crystal, space group, case, experiment, functional, remark, result
Ti4WSb, Cmmm, -, -, "PET-MAD, harmonic (on a structure that the potential relaxed and DFT didn't)", -, "MLIP ratio of the top to the bottom of the first phonon gap (1 if gapless) 1; EZP (ML potential) 35.1 meV atom⁻¹; vibrational entropy at 298 K from a machine-learning potential 183.6 J/(mol K); constant-volume heat capacity CV at 298 K (MLIP, harmonic approximation) 138.6 J/(mol K)"
antifluorite Be2B, Fm-3m, -, -, GGA-PBE, -, minimum optical phonon frequency ω_min at the Γ point (imaginary modes negative) 482.5 cm-1; coefficient of linear expansion at 300 K averaged over the three principal axes 8.382 ppm/K; heat-capacity-weighted average of the mode Grüneisen parameters at 300 K 1.125; molar heat capacity at constant pressure and 300 K 47.25 J/(mol K); S at 298.15 K 27.222 J/(mol K)
rock-salt KH, -, -, "linear thermal expansion coefficient = 31.9 10⁻⁶/K (295 to 543 K, in situ synchrotron powder XRD), heat capacity = 37.9 J/(mol K) (298 K)", GGA-PBEsol, doubtful, coefficient of linear expansion at 300 K averaged over the three principal axes 34.18 ppm/K; heat-capacity-weighted average of the mode Grüneisen parameters at 300 K 1.099; molar heat capacity at constant pressure and 300 K 38.76 J/(mol K); S at 298.15 K 49.74 J/(mol K)
Hg6 K2 S7, "P-42_1m, No. 113", element: K, -, "a learned potential, harmonic, on a structure that the potential relaxed and DFT didn't", -, MLIP ratio of the top to the bottom of the first phonon gap (1 if gapless) 1.11; EZP (ML potential) 27.4 meV atom⁻¹; vibrational entropy at 298 K from a machine-learning potential 633 J/(mol K); K phonon band center (MLIP) 98 cm-1; MLIP-predicted per-axis RMS thermal displacement of K atoms at 298 K 0.179 Å
hexagonal TiB2, -, -, "linear thermal expansion coefficient = 7.8 10⁻⁶/K, heat capacity = 43.8 J/(mol K), standard entropy = 28.5 J/(mol K) (298.15 K)", GGA-PBE, -, coefficient of linear expansion at 300 K averaged over the three principal axes 4.970 ppm/K; heat-capacity-weighted average of the mode Grüneisen parameters at 300 K 1.303; molar heat capacity at constant pressure and 300 K 44.55 J/(mol K); S at 298.15 K 27.927 J/(mol K)
Ge1 Ir1 Li2, "F-43m, No. 216", -, -, "PBEsol, harmonic", -, "PBEsol first phonon gap edge ratio (upper/lower, 1 if gapless) 1.29; zero-point vibrational energy calculated with PBEsol 48.4 meV atom⁻¹; phonon entropy at 298 K calculated with the PBEsol functional 106.4 J/(mol K)"
rock-salt CsF, -, 1 GPa, "CsF (Fm-3m) at ambient pressure: linear thermal expansion coefficient = 32 10⁻⁶/K (298 K), Grüneisen parameter = 1.49 (298.15 K, thermodynamic), heat capacity = 51.1 J/(mol K) (298 K), standard entropy = 92.8 J/(mol K) (298 K)", GGA-PBEsol, -, coefficient of linear expansion at 300 K averaged over the three principal axes 27.41 ppm/K; heat-capacity-weighted average of the mode Grüneisen parameters at 300 K 1.626; molar heat capacity at constant pressure and 300 K 50.38 J/(mol K); S at 298.15 K 89.66 J/(mol K)
B1 Ni1 Ti1, "Cmcm, No. 63", -, -, "PBEsol, harmonic", -, "PBEsol first phonon gap edge ratio (upper/lower, 1 if gapless) 1.35; zero-point vibrational energy calculated with PBEsol 66.2 meV atom⁻¹; phonon entropy at 298 K calculated with the PBEsol functional 57.0 J/(mol K)"
Pt1 Ru2, "P-3m1, No. 164", -, -, GGA-PBEsol, -, minimum optical phonon frequency ω_min at the Γ point (imaginary modes negative) 83.56 cm-1; coefficient of linear expansion at 300 K averaged over the three principal axes 6.888 ppm/K; linear thermal expansivity normal to the c-axis at 300 K 7.582 ppm/K; αc at 300 K 5.497 ppm/K; heat-capacity-weighted average of the mode Grüneisen parameters at 300 K 2.253; molar heat capacity at constant pressure and 300 K 73.83 J/(mol K)
B6 C3 Nb7, "Cmmm, No. 65", -, -, "PBEsol, quasi-harmonic to first order, at constant pressure, with the electrons' part, if any", -, isobaric heat capacity Cp at 300 K (PBEsol) 282 J/(mol K)
Ge1 La1 Pd1, "Pnma, No. 62", -, -, "a learned potential, quasi-harmonic to first order, at constant pressure, on a structure that the potential relaxed and DFT didn't", -, MLIP-predicted specific heat at constant pressure at 300 K 75.0 J/(mol K)
ScAg2Mg, Fm-3m, -, -, PET-OMAD-S (machine-learned potential), -, minimum optical phonon frequency ω_min at the Γ point (imaginary modes negative) 84.95 cm-1; coefficient of linear expansion at 300 K averaged over the three principal axes 18.57 ppm/K; heat-capacity-weighted average of the mode Grüneisen parameters at 300 K 1.975; molar heat capacity at constant pressure and 300 K 98.20 J/(mol K); S at 298.15 K 153.28 J/(mol K)
Se1 Zn1, "Cmc2_1, No. 36", -, "Se1 Zn1 (F-43m): heat capacity = 49 J/(mol K) (polycrystal, CVD); Se1 Zn1 (cubic, F-43m): linear thermal expansion coefficient = 7 10⁻⁶/K, standard entropy = 71.1 J/(mol K) (298 K); Se1 Zn1 (zincblende, F-43m): Grüneisen parameter = 0 (low-temperature limit, from thermal expansion)", PET-OMAD-S (machine-learned potential), -, coefficient of linear expansion at 300 K averaged over the three principal axes 8.382 ppm/K; heat-capacity-weighted average of the mode Grüneisen parameters at 300 K 0.906; molar heat capacity at constant pressure and 300 K 47.66 J/(mol K); S at 298.15 K 73.16 J/(mol K)
Ac1 O3 Ru1, "Pm-3m, No. 221", "double counting: following, kelvin: 600", -, PBEsol+DMFT at 600 K, -, share of the density of states projected onto magnetic ions at the poorer gap edge in dynamical mean-field theory (0 if there is no gap or a wide band sets it) 0.0 %; electronic heat capacity coefficient by DMFT 13.0 mJ/(mol K²)
B1 In1 P2, "P3m1, No. 156", -, -, GGA-PBEsol, -, minimum optical phonon frequency ω_min at the Γ point (imaginary modes negative) 69.50 cm-1; coefficient of linear expansion at 300 K averaged over the three principal axes 3.642 ppm/K; linear thermal expansivity normal to the c-axis at 300 K 3.036 ppm/K; αc at 300 K 4.855 ppm/K; heat-capacity-weighted average of the mode Grüneisen parameters at 300 K 0.473; molar heat capacity at constant pressure and 300 K 82.28 J/(mol K)
Ca1 P2 Zn2, "P-3m1, No. 164", -, -, GGA-PBEsol, -, minimum optical phonon frequency ω_min at the Γ point (imaginary modes negative) 92.59 cm-1; coefficient of linear expansion at 300 K averaged over the three principal axes 12.81 ppm/K; linear thermal expansivity normal to the c-axis at 300 K 10.77 ppm/K; αc at 300 K 16.89 ppm/K; heat-capacity-weighted average of the mode Grüneisen parameters at 300 K 1.394; molar heat capacity at constant pressure and 300 K 116.25 J/(mol K)
Pb1 Sr1, "Cmcm, No. 63", -, -, PET-OMAD-S (machine-learned potential), -, minimum optical phonon frequency ω_min at the Γ point (imaginary modes negative) 35.54 cm-1; coefficient of linear expansion at 300 K averaged over the three principal axes 21.75 ppm/K; heat-capacity-weighted average of the mode Grüneisen parameters at 300 K 1.529; molar heat capacity at constant pressure and 300 K 50.76 J/(mol K); S at 298.15 K 105.40 J/(mol K)
ordered GaP0.5Sb0.5, "P-4m2, No. 115", -, -, PET-OMAD-S (machine-learned potential), -, S at 298.15 K 66.12 J/(mol K)
NaCl-type SrTe, -, -, -, GGA-PBE, -, coefficient of linear expansion at 300 K averaged over the three principal axes 16.56 ppm/K; heat-capacity-weighted average of the mode Grüneisen parameters at 300 K 1.503; molar heat capacity at constant pressure and 300 K 50.12 J/(mol K); S at 298.15 K 94.06 J/(mol K)
Ca1 Ir1 Si3, "I4mm, No. 107", -, "Sommerfeld coefficient = 6.6 mJ/(mol K²) (from 0.35 to 5 K, by heat capacity, on single crystals)", PBEsol with the coupling to phonons, -, γ 6.94 mJ/(mol K²)
rock-salt TiC, "Fm-3m, No. 225", 12 GPa, "TiC (B1 (NaCl), Fm-3m) at ambient pressure: linear thermal expansion coefficient = 7.4 10⁻⁶/K (MC_x); TiC (Fm-3m) at ambient pressure: heat capacity = 33.9 J/(mol K) (300 K), standard entropy = 24.2 J/(mol K) (298.15 K)", PET-OMAD-S (machine-learned potential), -, coefficient of linear expansion at 300 K averaged over the three principal axes 5.365 ppm/K; heat-capacity-weighted average of the mode Grüneisen parameters at 300 K 1.397; molar heat capacity at constant pressure and 300 K 33.80 J/(mol K); S at 298.15 K 24.28 J/(mol K)
ordered Ba0.5Sr0.5F2, "P4/mmm, No. 123", -, -, PET-OMAD-S (machine-learned potential), -, coefficient of linear expansion at 300 K averaged over the three principal axes 20.46 ppm/K; heat-capacity-weighted average of the mode Grüneisen parameters at 300 K 1.813; molar heat capacity at constant pressure and 300 K 71.58 J/(mol K); S at 298.15 K 91.59 J/(mol K)
rutile GeO2, "P4_2/mnm, No. 136", 4 GPa, "GeO2 (tetragonal, P42/mnm) at ambient pressure: standard entropy = 9.5 cal/(mol K) (298 K)", PET-OMAD-S (machine-learned potential), -, S at 298.15 K 42.36 J/(mol K)
B2 Na1 O6 Ta1, "R-3, No. 148", -, -, "PBEsol, harmonic", -, "PBEsol first phonon gap edge ratio (upper/lower, 1 if gapless) 1.04; zero-point vibrational energy calculated with PBEsol 94.4 meV atom⁻¹; phonon entropy at 298 K calculated with the PBEsol functional 169 J/(mol K)"